{"compound": "Sr4V2O21Se6", "space_group": "Fdd2, orthorhombic", "method": "SCAN", "mean atomic volume [Å^3/atom]": 14.8, "experimental value": "volume = 14.90 Å³/atom (296 K, diffraction)"}
{"compound": "Al2TlRbCl8", "space_group": "R-3, rhombohedral", "method": "hybrid DFT (HSE06)", "theoretical min. direct gap [eV]": 5.96, "theoretical band gap in the presence of spin-orbit coupling [eV]": 5.56, "theoretical SOC-corrected minimum direct gap [eV]": 5.59}
{"compound": "nickel(II) titanate", "space_group": "R-3, rhombohedral", "method": "DFT-PBEsol", "maximum atom-resolved spin moment [μB]": 1.511, "relative energy vs. the R32 ordering with 88% heteroatomic pairs [meV per atom]": -18.57, "experimental value": "NiTiO3 (trigonal, R-3): ordered moment = 2.2 μB (for Ni, 4.2 K)"}
{"compound": "fluorosilane", "space_group": "P21/c, monoclinic", "system": "+2.25% shear strain between [001] and [010]", "method": "r2SCAN+D4", "electron effective mass m* [m₀]": 0.91}
{"compound": "Ca4AsPO", "space_group": "I4mm, tetragonal", "system": "H interstitial defect (H_i), in the growth that favours it most", "method": "r2SCAN with HSE06 band edges", "formation energy at the VBM for charge state +1 [eV]": 0.22, "formation energy at the VBM for charge state -1 [eV]": 2.47}
{"compound": "AlBeAsTe", "space_group": "R3m, rhombohedral", "method": "diffusion Monte Carlo on cohesion (with LDA's fixed nodes)", "DMC atomization energy per atom [eV atom⁻¹]": 3.60}
{"compound": "CH8N3O3P", "space_group": "P21, monoclinic", "method": "r2SCAN+rVV10", "elastic constant C46 [GPa]": 4.8}
{"compound": "Ga2CuPt2MnTi2", "space_group": "P-4m2, tetragonal", "method": "DFT (r2SCAN)", "E_form [eV atom⁻¹]": -0.62}
{"compound": "Cs4KMg3F12", "space_group": "Im-3m", "method": "DFT (r2SCAN)", "EFG asymmetry parameter η at the Mg site": 0.00, "Mg quadrupolar coupling constant CQ (absolute value) [MHz]": 19.0, "maximum magnesium nuclear quadrupole resonance (NQR) frequency [MHz]": 5.70}
{"compound": "amorphous Sn0.54Zn0.31Zr0.08In0.07O1.655", "method": "r2SCAN+rVV10", "remark": "a learned potential made the glass", "harmonic specific heat at 100 K [kJ/(kg K)]": 0.175, "harmonic specific heat at 150 K [kJ/(kg K)]": 0.258, "harmonic specific heat at 200 K [kJ/(kg K)]": 0.322, "harmonic specific heat at 250 K [kJ/(kg K)]": 0.370, "harmonic specific heat at 300 K [kJ/(kg K)]": 0.404, "harmonic specific heat at 400 K [kJ/(kg K)]": 0.448}
{"compound": "(100)-oriented beryllium bromide surface", "space_group": "Pbcm, orthorhombic", "method": "r2SCAN+rVV10", "surface ionization potential (IP) [eV]": 6.88}
{"compound": "IrMn2S4", "space_group": "P4122, tetragonal", "method": "DFT (r2SCAN)", "E above hull [meV per atom]": 55, "cohesive energy [eV atom⁻¹]": 4.44, "crystal density [g/cm^3]": 5.55, "energy of formation including the spin-orbit interaction [eV atom⁻¹]": -0.809}
{"compound": "Cs2VBr5", "space_group": "I4mm", "method": "r2SCAN+U+rVV10", "E_form [eV atom⁻¹]": -1.55}
{"compound": "ordered AlP0.5As0.5", "space_group": "R3m, rhombohedral", "method": "GFN1-xTB (tight binding)", "mean atomic volume [Å^3/atom]": 21.4}
{"compound": "Ir2RhCa2", "space_group": "Immm, orthorhombic", "method": "DFT (r2SCAN)", "Rh-projected spin moment magnitude from a calculation with spin-orbit coupling [μB]": 0.41}
{"compound": "Ba2Ca2As2O", "space_group": "I4/mmm", "method": "r2SCAN+rVV10", "crystal density [g/cm^3]": 4.65, "formation energy ΔEcp relative to the most competing phases [meV per atom]": -70, "cohesive energy [eV atom⁻¹]": 4.55}